When substitutional H on the O site (H_{O}) (4-fold site) in o-hafnium oxide (Pca2₁) (12.5% H doping) is calculated with hybrid DFT (HSE06), the computed max. energy gap near EF is 3.422 eV, the computed energy gap between occupied and unoccupied states is 0.911 eV, the total magnetic moment per cell is 1 Bohr magnetons and the maximum atom-resolved spin moment is 0.088 Bohr magnetons. Measurements on undoped HfO2 (monoclinic, P21/c) find a band gap of 5.8 eV.
When tantalum ditelluride (C2/m) is calculated with r²SCAN+rVV10, the ratio of bulk modulus to shear modulus is 1.79, the compressional wave velocity is 2.64 km s⁻¹, the transverse sound velocity is 1.49 km s⁻¹, the mean sound speed is 1.66 km s⁻¹, the θ_Debye is 164 K and the lower limit of lattice thermal conductivity is 0.34 W m⁻¹ K⁻¹.
When wurtzite zinc sulfide is calculated with OFR2, the C33 is 152 GPa, the C44 is 28.1 GPa and the C66 is 32.8 GPa. As measured, it has a C33 of 138 GPa (single crystal, ultrasonic), a C44 of 29 GPa (single crystal, ultrasonic) and a C66 of 32.4 GPa.
When Zn₁₁Mn₆Fe₆O₃₂ (R3̄m) is calculated with r²SCAN+U, the ρ is 5.43 g/cm3 and the formation energy ΔEcp relative to the most competing phases is 28 meV/atom.
When Sr₂NiCuN (P4/mmm) is calculated with DFT (r2SCAN) (remark: metallic, and in good metals electrons carry most of the heat), the ratio of bulk modulus to shear modulus is 1.91, the compressional wave velocity is 4.65 km s⁻¹, the transverse sound velocity is 2.58 km s⁻¹, the mean sound speed is 2.88 km s⁻¹, the θ_Debye is 314 K and the lower limit of lattice thermal conductivity is 0.73 W m⁻¹ K⁻¹.
We ran SevenNet-0 (machine-learned potential) on Gd₅In (P4/mmm) and found that its formation enthalpy is -0.2 eV/atom.
We ran r²SCAN+rVV10 with HSE06 band edges on a Se vacancy defect (Vac_{Se}) in aluminum selenide (Cc) (site at 0.14 0.42 0.36, multiplicity 4, Wyckoff letter a) and found that its transition level (-2/0) above Ev is 2.69 eV.
We ran DFT (r2SCAN) on BaSr₂LaIn₄ (R3̄m) and found that its average Bader volume per Ba atom is 29.9 Å3, its average Bader volume per Sr atom is 21.8 Å3, its average Bader volume per La atom is 28.0 Å3 and its average Bader volume per In atom is 42.6 Å3.
We ran DFT (PBEsol) on Cs4Pb4I3Cl9 (Pm) and found that its computed bandgap is 2.5 eV.
We ran DFT (r2SCAN) on Sc₂Ru₅B₂As (P4/mbm) and found that its first-neighbor distance r(Ru–B) is 2.20 Å, its first-neighbor distance r(Ru–As) is 2.57 Å and its first-neighbor distance r(Sc–B) is 2.68 Å.
When Mg3(TeO3)2Br2 (C2/m) is calculated with r²SCAN+rVV10, the slope of Eg versus pressure is -127 meV/GPa, the computed volumetric deformation potential of the energy gap is 3.57 eV and the bulk modulus (K) is 28.0 GPa.
We ran DFT (r2SCAN) on Cu(NH₃)Cl (I2₁3) and found that its ρ is 2.64 g/cm3, its formation energy ΔEcp relative to the most competing phases is 36 meV/atom and its atomisation energy per atom is 3.33 eV/atom.